Calculated properties

ZrCo5 (Cmmm) was studied in MACE-MPA-0 (machine-learned potential) (remark: without LO-TO splitting), where its highest optical phonon frequency at Γ equals 247 1/cm.
VIr3 (Pm-3m) (at 3 GPa) was studied in DFT-HSE06 (remark: without LO-TO splitting), where its highest optical phonon frequency at Γ equals 197 1/cm.
Within r²SCAN+U, BaLaFeTiO6 (F-43m) (remark: has imaginary modes; without LO-TO splitting) is found to have a highest optical phonon frequency at Γ of 777 1/cm.
Within DFT-PBEsol, RhPt3Pd3 (R-3) (remark: without LO-TO splitting) is found to have a highest optical phonon frequency at Γ of 231 1/cm.
La2Ni2Al (Immm) was studied in MACE-MPA-0 (machine-learned potential) (remark: without LO-TO splitting), where its highest optical phonon frequency at Γ equals 256 1/cm.
Within DFT-r2SCAN, strontium disulfide (SrS2) (I4/mcm) (remark: without LO-TO splitting) is found to have a highest optical phonon frequency at Γ of 485 1/cm. When SrS2 (C2/c) is measured, the highest zone-centre phonon is 474 cm⁻¹ (nanostructure, Raman).
tetragonal perovskite barium metaplumbate (+2% biaxial strain in the (100) plane, other dimensions held) was studied in DFT-PBEsol (remark: without LO-TO splitting), where its highest optical phonon frequency at Γ equals 549 1/cm.
Within DFT-PBEsol, hcp silver (-2% biaxial strain in the (11-20) plane) (remark: without LO-TO splitting) is found to have a highest optical phonon frequency at Γ of 187 1/cm.